Calculated properties

AuSn (P2_1/m) by PBEsol → lowest Γ-point phonon frequency excluding acoustic modes (imaginary reported as negative) 44.39 1/cm
Sm2ReC2 (Pnma) by r²SCAN → stiffness matrix element C44 49.4 GPa, stiffness matrix element C55 80.5 GPa, stiffness matrix element C66 62.3 GPa
chalcopyrite AgGaSe2 (I-42d) by r2SCAN+rVV10 → maximum phonon wavenumber 268 1/cm, highest zone-center longitudinal optical phonon frequency 268 1/cm, average phonon frequency ⟨ω⟩ 140 1/cm, T_D derived from the average phonon frequency 269 K, largest gap in the vibrational density of states (VDOS) 31 1/cm, zero-point energy 26.1 meV atom⁻¹ [experiment: Debye temperature = 156 K (chalcopyrite)]
In4AlSb5 (Imm2) by PBEsol → mean atomic volume 33.5 Å^3/atom
C6H3Li2N3O7 (P21) by r2SCAN+rVV10 → phonon free energy F_ph(50 K) 149 meV atom⁻¹, phonon free energy F_ph(100 K) 147 meV atom⁻¹, phonon free energy F_ph(200 K) 140 meV atom⁻¹, phonon free energy F_ph(298 K) 129 meV atom⁻¹, phonon free energy F_ph(600 K) 69 meV atom⁻¹, phonon free energy F_ph(1000 K) -52 meV atom⁻¹
Sr2AgAuO4 (C2/m), +1% equibiaxial strain in (100), other strain components zero by r²SCAN → lowest Γ-point phonon frequency excluding acoustic modes (imaginary reported as negative) 58.56 1/cm
Hf4InC2Se (P-6m2) by r²SCAN → density of states at the Fermi level with spin-orbit coupling 0.16 per eV per atom
SrCuSeF (P4/nmm) by HSE06 → calculated band gap 2.49 eV [experiment: SrCuSeF (P4/nmm): band gap = 2.8 eV (film, UV-vis-NIR optical transmission)]
Ag3AsO4 (R3c) by r²SCAN → B/G 6.38, longitudinal wave speed c_L 3.77 km s⁻¹, S-wave velocity V_S 1.36 km s⁻¹, Debye velocity 1.54 km s⁻¹, T_Debye 188 K, theoretical minimum κ_L 0.61 W/m-K
PrFe4P12 (Im-3) by BEEF-vdW (remark: 4f moments left out) → magnetization M 0.00 μB/atom
Na4Y3MnS8 (R-3m) by r²SCAN → magnetization M 0.25 μB/atom
FeCo2Pd6 (C2/m) by r²SCAN → magnetization 0.85 T, P(E_F) -58 %
alpha-Sr2VO4 (I4/mmm), start: r²SCAN by spin-polarised G0W0 from r2SCAN (with r2SCAN+U's spin-orbit coupling added) → exchange splitting of the conduction band edge from G0W0 on top of r2SCAN including spin-orbit coupling 0.00 eV, position of the lowest empty d state relative to the CBM from r²SCAN-based G₀W₀ with spin-orbit coupling 0.00 eV
TlSr2LaS4 (P2/m) by r2SCAN+rVV10 → [101]-direction electron mass 0.40 m0, conduction-band effective mass along b 0.41 m0, [10−1]-direction electron mass 5.5 m0
Ge4Se9 (Pca2_1), Br_Se, Wyck. 4a, frac. coords. 0.15 0.34 0.48 by r2SCAN+rVV10 with HSE06 band edges → PL band width W(300 K) for hole capture by the 0 state 0.45 eV
HfZrTa2Ge2 (I4mm) by HSE06 (remark: without LO-TO splitting) → highest-frequency Γ mode without LO–TO splitting 243 1/cm
Sr2ScIrO6 (C2/m) by r²SCAN → density of states at the Fermi level with spin-orbit coupling 0.29 per eV per atom
HgCu2SbSe4 (I-42m) by r²SCAN → calculated density 6.251 g/cm3, average distance from each atom to its closest neighbor 2.484 Å, cell parameter a 5.893 Å, unit-cell parameter c 11.71 Å, average distance d_avg from Se to the 4 nearest atoms 2.554 Å
KLi2VO4 (I-42m) by HSE06 → lowest Γ-point phonon frequency excluding acoustic modes (imaginary reported as negative) 152.2 1/cm
Sr3(BO3)2 (R-3c), (0001) surface by r²SCAN → VBM depth below vacuum 4.72 eV
SrAl2Ge2O8 (P-3) by r²SCAN → m* of holes parallel to the (001) plane 7.3 m0
Sc2SnSe4 (C2/m) by r²SCAN (remark: doubtful) → static k value 48.7
Zr2Ta3Ru (P63/mmc) by r²SCAN → bandwidth of hyperbolic dispersion 0.00 eV, absorptive part ε_2 of the interband dielectric function averaged from 800 to 2500 nm 51
BaMnPuO6 (P-31c) by r2SCAN+U → mean atomic volume 15.6 Å^3/atom
Hf6Zn5Ga (Immm) by r²SCAN → Drude plasma energy ħΩ_p 3.19 eV, root mean square (RMS) electron velocity on the Fermi surface 4.03 ×10⁵ m/s, figure of merit ρ_0λ 20.9 ×10⁻¹⁶ Ω m², smallest intraband plasma frequency 3.08 eV, largest intraband plasma frequency 3.36 eV, resistivity–mean free path product along the best axis 19.0 ×10⁻¹⁶ Ω m²
Sr2Cu4GeAs3 (P-4m2), neutral As_i, relative to the pure elements, supercell of 30 atoms by PET-OMat-S (machine-learned potential) → formation energy E_f 2.82 eV
Ga3B2SbN3As3 (P31m) by PBEsol+D3(BJ) → electronic density of states near the Fermi level (within about 0.4 eV) 0.217 states/eV per atom
Ruddlesden–Popper NaSmTiO4 (P4/nmm) by r²SCAN → Sm 5d orbital occupancy per atom 1.2, occupied Sm 5d band centre relative to the VBM -2.17 eV, Ti 3d orbital occupancy per atom 2.0, occupied Ti 3d band centre relative to the VBM -3.15 eV, O 2p orbital occupancy per atom 4.9, occupied O 2p band centre relative to the VBM -1.96 eV
Pt2NiSi3 (R3m) by HSE06 → mean atomic volume 15.2 Å^3/atom
MnPd6Ag (P4/mmm) by r²SCAN → g(E_F) 0.91 per eV per atom
BaY4Ga5 (Cmcm) by r2SCAN+rVV10 → E_surf for the lowest-energy termination of the most easily formed face 0.16 J/m2, WF of the most easily formed facet in its most stable termination 2.11 eV
Ba2PtUS6 (I4/m) by r2SCAN+rVV10 → Ba 5p orbital occupancy per atom 6.0, occupied Ba 5p band centre relative to the VBM -12.53 eV, Pt 5d orbital occupancy per atom 8.6, occupied Pt 5d band centre relative to the VBM -2.72 eV, U 6d orbital occupancy per atom 3.0, U 5f orbital occupancy per atom 2.9